Experimentally, unstrained Ba2ZrTiO6 (alloy, Pm-3m) has a band gap of 3.3 eV (diffuse reflectance). When Ba2ZrTiO6 (Fm-3m) (-0.75% uniaxial strain along [111]) is calculated with optB88-vdW, the theoretical band gap is 2.22 eV.
We ran DFT (r2SCAN) on CSScZr (P6_3mc) and found that its states at the Fermi level is 0.39 per eV per atom.
We ran hybrid DFT (HSE06) on a bismuth monovacancy in orthorhombic Bi2Se3 (site 4c at 0.01 0.25 0.17) and found that its transition level above valence band (+3/+1) is 0.47 eV, its transition level below conduction band (+3/+1) is 1.06 eV, its transition level above valence band (+1/-3) is 0.85 eV and its transition level below conduction band (+1/-3) is 0.68 eV.
When FI2La (P6_3/mmc) is calculated with r2SCAN+rVV10, the energy of formation is -2.73 eV per atom.
When a nitrogen-on-oxygen substitution in baryte (BaO4S) (site 4c at 0.41 0.25 0.89, in the growth that favours it most) is calculated with r2SCAN with HSE06 band edges, the formation energy with Fermi level at valence band top (charge +2) is 0.64 eV, the formation energy with Fermi level at valence band top (charge +1) is 1.77 eV, the formation energy with Fermi level at valence band top (charge 0) is 3.49 eV and the formation energy with Fermi level at valence band top (charge -1) is 6.46 eV.
When C11H10N2O3S (P-1) is calculated with r2SCAN+rVV10, the energy above hull is 218 meV/atom, the cohesive energy is 5.03 eV/atom and the density is 1.65 g/cm³.
When La2Rh3Sn5 (Ibam) is calculated with DFT (r2SCAN), the mean phonon frequency (La) is 94 cm-1, the mean phonon frequency (Rh) is 137 cm-1 and the mean phonon frequency (Sn) is 129 cm-1.
When AlCrSi (Fdd2) is calculated with r2SCAN + SOC, the magnetic anisotropy energy is 0.037 meV per magnetic atom, the magnetic anisotropy field is 1.3 T, the magnetic hardness parameter is 1.44, the bound on the energy product is 19 kJ/m³ and the spin magnetisation is 0.31 T.
In experiments on O2Si (hexagonal quartz-like), the density is 2.65 g/cm³. When O2Si (Ibam) is calculated with DFT (r2SCAN), the lattice constant a is 4.849 Å, the lattice constant b is 10.77 Å, the lattice constant c is 8.929 Å, the density is 2.568 g/cm³, the mean distance to the nearest neighbour is 1.609 Å and the mean distance from Si to its 4 nearest neighbours is 1.612 Å.
When AlHf6Zn5 (Immm) is calculated with DFT (r2SCAN), the field gradient Vzz (Al) is -0.14 ×10²¹ V/m², the field gradient's asymmetry (Al) is 0.66, the quadrupole coupling size (Al) is 0.508 MHz and the highest NQR line (Al) is 0.142 MHz.
When HNpSi (Cmcm) is calculated with DFT (r2SCAN), the wavelength (dip in reflectance) is 480 nm and the reflectance (dip in reflectance) is 41 %.
When Na3Er2BiS6 (C2/m) is calculated with DFT (r2SCAN), the field gradient Vzz (Bi) is -3.94 ×10²¹ V/m², the field gradient's asymmetry (Bi) is 0.25, the quadrupole coupling size (Bi) is 40.2 MHz and the highest NQR line (Bi) is 6.66 MHz.
When Ti (P63/mmc) is measured, the work function is 4.33 eV (clean surface in vacuum). When a (10-10)-oriented surface of omega-phase Ti (terminated by half a plane of Ti, with Ti beneath) is calculated with DFT (r2SCAN), the work function is 3.95 eV.
When Cl6CsMnTm (P312) is calculated with r2SCAN+U+rVV10 shifted to the HSE06 gap (remark: 4f levels left out), the onset of direct absorption at 1 per μm is 5.86 eV, the theoretical onset above band gap is 0.32 eV, the onset of direct absorption at 10 per μm is 6.83 eV, the direct absorption at 589 nm is 0.00 per μm and the efficiency of an ideal solar cell 0.5 μm thick by direct absorption is 0.0 %.
When Na4CuAuAs2 (C2/m) is calculated with DFT (r2SCAN), the electrons per atom (filled shells, Cu 3d) is 9.8, the band centre from the valence band top (filled shells, Cu 3d) is -2.36 eV, the electrons per atom (filled shells, Au 5d) is 9.7, the band centre from the valence band top (filled shells, Au 5d) is -4.42 eV, the electrons per atom (filled shells, As 4s) is 1.7 and the band centre from the valence band top (filled shells, As 4s) is -10.39 eV.
We ran r2SCAN+rVV10 shifted to the HSE06 gap on CsFSe2Zr (P2_1/m) and found that its refractive index at long wavelengths is 2.34, its electronic permittivity is 5.47, its refractive index at 589 nm is 2.74, its birefringence at long wavelengths is 0.560, its birefringence at 589 nm is 1.162 and its onset of direct absorption at 1 per μm is 2.26 eV.
When LaNbPt2Sn2 (Pmn2_1) is calculated with DFT (r2SCAN), the elastic constant (C11) is 196 GPa, the elastic constant (C12) is 82.5 GPa, the elastic constant (C13) is 82.1 GPa, the elastic constant (C22) is 157 GPa, the elastic constant (C23) is 74.2 GPa and the elastic constant (C33) is 190 GPa.
When a (10-10) film of RuCoCu (about 9 Å thick, with Ni for the outermost Cu) is calculated with DFT (PBEsol), the mean distance to the nearest neighbour is 2.434 Å, the height between the outermost atoms is 7.807 Å and the distance from a replaced site to the nearest atom of the rest of the film is 2.450 Å.
We ran r2SCAN + SOC on electrons in K2TiF6 (P63mc) (remark: The electrons are so heavy that they may hop rather than move in bands, which the calculation assumes) and found that its Seebeck coefficient at 600 K (doping 1e+18 per cm³) is -921 μV/K, its Seebeck coefficient at 600 K (doping 1e+19 per cm³) is -723 μV/K, its Seebeck coefficient at 600 K (doping 1e+20 per cm³) is -524 μV/K and its Seebeck coefficient at 600 K (doping 1e+21 per cm³) is -324 μV/K.
We ran r2SCAN+rVV10 on BaMo6Te6 (P-6) and found that its field gradient Vzz (Ba) is 2.41 ×10²¹ V/m², its field gradient's asymmetry (Ba) is 0.00, its quadrupole coupling size (Ba) is 13.8 MHz and its highest NQR line (Ba) is 6.89 MHz.
We ran HSE06 + SOC on As4BeMgSi2 (I-4) and found that its undoped carriers of each sign (900 K) is 1.8e+15 per cm³.
When Al on Ti's site in Ca3Ti2O7 (Cmc21) (in the growth that favours it most) is calculated with r2SCAN with HSE06 band edges, the formation energy with Fermi level at valence band top (charge +3) is 0.64 eV and the formation energy with Fermi level at valence band top (charge -1) is 2.06 eV.
We ran DFT (r2SCAN) on YCuSnS3 (P21/m) and found that its mean electron mass is 0.85 electron masses.
When CaIr2Ni4 (I4/mmm) is calculated with DFT (r2SCAN), the volume is 13.7 Å³ per atom.
When MgGeP2 (P-4m2) is calculated with DFT (r2SCAN), the mean electronic permittivity is 8.89.
When CaAgBi (P-62m) is calculated with r2SCAN+rVV10, the interband ε2 (0.5 eV) is 3.3, the interband ε2 (0.75 eV) is 4.2, the interband ε2 (1 eV) is 4.9, the interband ε2 (1.25 eV) is 12, the interband ε2 (1.5 eV) is 9.5 and the interband ε2 (2 eV) is 19.
When hexagonal Zr (0001)/ε-GaSe (0001) is calculated with r2SCAN+rVV10 with HSE06 band edges (remark: this method failed a lab check: a barrier's change between two metals on one substrate), the electron barrier is 1.32 eV and the hole barrier is 0.457 eV.
When CuLiMgS4Sn (I-4) is calculated with DFT (PBEsol), the volume is 20.9 Å³ per atom.
We ran DFT (r2SCAN) on Ca4CuIn3 (P4/mmm) and found that its unscreened plasma energy of free electrons is 5.65 eV, its least unscreened plasma energy over polarisations is 5.02 eV, its lowest plasmon is 10.73 eV, its plasmonic quality −ε1/ε2 at 633 nm is 0.88, its sunlight absorbed by an opaque piece is 32 % and its daylight through a 10 nm film is 42 %.
We ran DFT (r2SCAN) on a (111)-oriented surface of CdO4Rh2 (Fd-3m) (terminated by half a plane of Rh, with Cd beneath) and found that its surface energy is 1.77 J/m².
When AlHNaP (P3m1) is calculated with hybrid DFT (HSE06), the theoretical least direct gap is 3.86 eV.
We ran r2SCAN+rVV10 on AsAuSe4 (P-1) and found that its field gradient Vzz (As) is -2.25 ×10²¹ V/m², its field gradient's asymmetry (As) is 0.52, its quadrupole coupling size (As) is 16.9 MHz and its highest NQR line (As) is 8.85 MHz.